First-principles data

crystal	symmetry	functional	remark	formation energy [eV per atom]	experiment
BaMgZnSi2	I-4m2	r²SCAN	-	-0.37	-
CaIr2P2	P3221	r²SCAN	-	-1.03	-
SiS2	Fdd2	rSCAN	doubtful: it includes the strain energy of another functional's geometry	-0.76	SiS2 (Ibam): formation enthalpy = -250 kJ/mol (298 K, thermochemical tables)
CdLa$_{2}$Si	#225	MACE-MPA-0 (machine-learned potential)	-	-0.42	-
ZrP$_{2}$Se$_{6}$	#146	r2SCAN+rVV10	-	-0.59	-
Au$_{5}$Co	#65	r²SCAN	not the ground state	0.07	-
TlK$_{2}$AsI$_{6}$	#146	LDA	-	-1.16	-
InScB$_{2}$O$_{6}$	#148	HSE	-	-2.67	-